DFT results

compound	symmetry	case	method	volume [Å³/atom]	experiment
PtCo2Si2	#127	-	r2SCAN	11.6	-
TaNbAu6Zn4	P4/mmm	at 10 GPa	r2SCAN	15.4	-
CdZn3Se2Te2	P3m1	-	PET-MAD-S 1.6 (machine-learned potential)	27.1	-
C3H6CdO6	#15	-	r²SCAN+rVV10	9.6	volume = 9.90 Å³/atom (293 K, diffraction)
Sc2TiRh3	P4/mmm	-	LDA	15.2	-
CaCrP2O7	#2	-	r²SCAN+U	12.2	volume = 11.85 Å³/atom (diffraction)
K2MgMnBr6	#14	-	r²SCAN+U+rVV10	28.4	-
alpha-AgF2	#61	-	r2SCAN	13.9	volume = 13.59 Å³/atom (diffraction)
Mg3IrO6	#148	-	PBEsol	10.8	-
MnAu2	#12	-	r2SCAN	16.9	-
MgCo3Al2	#123	-	r2SCAN	12.0	-
Fe4Pt3Ni	#123	-	PET-OMat-S (machine-learned potential)	12.8	-